{"formula": "monoclinic TlBa2NpO6", "sg": "C2/m, monoclinic", "xc": "r²SCAN", "ΔH_f [eV per atom]": -2.7}
{"formula": "Pb2PtO6", "sg": "Pnnm", "xc": "r²SCAN", "EFG tensor eigenvalue V_zz for Pb [×10²¹ V/m²]": 10.1, "Pb quadrupolar asymmetry parameter η_Q": 0.70}
{"formula": "Heusler Rh2CuSn", "sg": "Fm-3m", "case": "dilute Si solute", "xc": "r²SCAN", "remark": "it replaces Sn; with a chemical potential of -1.47 eV for the replaced atom", "solution enthalpy referenced to the pure solute element [eV]": -2.21}
{"formula": "monoclinic Ag2HfTe3", "sg": "P21/m, monoclinic", "xc": "r2SCAN+rVV10", "B_0 [GPa]": 25}
{"formula": "rhombohedral TlAc(PO4)2", "sg": "R-3, rhombohedral", "xc": "r2SCAN shifted to the HSE06 gap", "refractive index n (λ → ∞)": 1.85, "ε_inf": 3.42, "refractive index at a wavelength of 589 nm": 1.88, "Δn(λ → ∞)": 0.009, "optical anisotropy Δn (589 nm)": 0.013, "Abbe number V_d": 41}
{"formula": "tetragonal holmium monoselenide", "sg": "I4/mmm, tetragonal", "case": "ε_[100] = +2%, uniaxial", "observed": "unstrained HoSe (Fm-3m): volume = 22.74 Å³/atom (diffraction)", "xc": "GGA-PBEsol", "remark": "doubtful", "mean atomic volume [Å3/atom]": 24}
{"formula": "orthorhombic TaNi2P", "sg": "Pnma, orthorhombic", "xc": "r²SCAN", "⟨V_Bader⟩(Ta) [Å³]": 12.8, "⟨V_Bader⟩(Ni) [Å³]": 11.0, "⟨V_Bader⟩(P) [Å³]": 13.9}
{"formula": "orthorhombic Pd2AgAu", "sg": "Imma, orthorhombic", "xc": "r²SCAN", "ε_1 at 633 nm": -7.4, "ε″(633 nm)": 16}
{"formula": "triclinic Rh(O2)F4", "sg": "P-1, triclinic", "xc": "r2SCAN+rVV10", "remark": "may be too low, without LO-TO splitting", "highest phonon frequency ω_max [cm⁻¹]": 1599}
{"formula": "monoclinic Na4CoBr6", "sg": "Cc, monoclinic", "xc": "r2SCAN+U+rVV10", "Co 3d electron count per atom (filled states)": 7.3, "centroid of the occupied Co 3d PDOS (E_VBM = 0) [eV]": -2.94, "Br 4p electron count per atom (filled states)": 5.7, "centroid of the occupied Br 4p PDOS (E_VBM = 0) [eV]": -1.14}
{"formula": "(100)-oriented tetragonal Ni8Sb surface", "sg": "I4/mmm, tetragonal", "case": "11.3 Å thin film", "xc": "GGA-PBEsol", "specific surface energy [J/m2]": 2.5}
{"formula": "CuFeO3", "sg": "R-3", "xc": "r2SCAN+U", "convex hull distance ΔE_hull [meV per atom]": 32, "crystal density [g cm⁻³]": 5.70}
{"formula": "monoclinic Sr8Ga2P", "sg": "C2/m, monoclinic", "xc": "r²SCAN", "crystal density [g cm⁻³]": 3.03}
{"formula": "Ta-terminated Ta2AlC (0001) with an Ir (111) overlayer", "xc": "r2SCAN+rVV10", "equilibrium interfacial distance d_0 [Å]": 2.27}
{"formula": "orthorhombic Rb3CuI2", "sg": "Immm, orthorhombic", "case": "biaxially strained by +0.5% in the (001) plane", "xc": "LDA+U", "lowest ω_opt(Γ) (< 0 if imaginary) [cm⁻¹]": 33.17}
{"formula": "orthorhombic Ta3Nb3Sn2", "sg": "Pmm2, orthorhombic", "xc": "r²SCAN", "density of states at the Fermi level with spin-orbit coupling [per eV per atom]": 1.09}